First-principles data

We ran r2SCAN+rVV10 on tetragonal lithium hydroxide (LiOH) [P4/nmm] and found that its bulk modulus is 26 GPa. When it is measured, the bulk modulus is 11.4 GPa (neutron powder diffraction).
We ran r²SCAN on rhombohedral K₃Rb₃S₂Se₃Te [R3] (uniaxially strained by -0.75% along [11̄00]) and found that its volume is 37 Å³ per atom.
We ran r²SCAN on La8FeCo2 [C2/m] and found that its mean Bader charge (La) is 0.55 e, its mean Bader charge (Fe) is -1.45 e and its mean Bader charge (Co) is -1.46 e.
We ran r²SCAN on a random solid solution of Cu₃Sb₀.₅As₀.₅S₄ [I4̄2m] and found that its mixing energy is 2.1 meV/atom, its interaction parameter is 0.066 eV per shared site, its density is 4.62 g/cm³ and its volume above Vegard's law is 0.0 %.
We ran LDA (VWN) on monoclinic hafnium trisulfide (HfS₃) [P2₁/m] (under +5.4% shear between [100] and [010]) and found that its calculated band gap is 0.7 eV. When unstrained HfS3 (monoclinic P2_1/m, P21/m) is measured, the band gap is 2.45 eV (single crystal, UV-VIS absorption).
We ran r²SCAN on orthorhombic GaN₄TaZn₂ [Pmn2₁] and found that its electron mass (along a) is 0.51 m_e, its electron mass (along c) is 0.64 m_e and its electron mass (along b) is 0.71 m_e.
When the S self-interstitial in cubic sodium thioarsenite (Na₃AsS₃) [P2₁3] (at the allowed chemical potentials that minimize its formation energy) is calculated with r2SCAN with HSE06 band edges (remark: further charges may be stable), the formation energy with Fermi level in mid gap is 0.90 eV.
When cubic GaRhV₆ [Pm3̄] is calculated with r²SCAN, the superconducting temperature at other mu star (0.10) is 10 K and the superconducting temperature at other mu star (0.16) is 5.3 K.
We ran HSE on trigonal BaCl₆V₂ [P3̄1m] and found that its calculated least direct gap is 4.17 eV.
We ran r2SCAN+rVV10 on the ScB₂(0001)/Ru(0001) interface and found that its work of separation is 5.69 J/m², its shortest distance across is 2.24 Å and its contact potential is 0.599 eV.
We ran r²SCAN on tetragonal AgMg₄Zr [P4/mmm] and found that its elastic constant (C11) is 91.0 GPa, its elastic constant (C12) is 45.5 GPa, its elastic constant (C13) is 45.2 GPa, its elastic constant (C33) is 68.7 GPa, its elastic constant (C44) is 61.7 GPa and its elastic constant (C66) is 44.6 GPa.
When triclinic C₈H₁₂I₂N₄Se₂ [P1̄] is calculated with r2SCAN+rVV10, the electrons per atom (filled shells, Se 4p) is 3.9, the band centre from the valence band top (filled shells, Se 4p) is -2.68 eV, the electrons per atom (filled shells, I 5p) is 5.6 and the band centre from the valence band top (filled shells, I 5p) is -0.54 eV.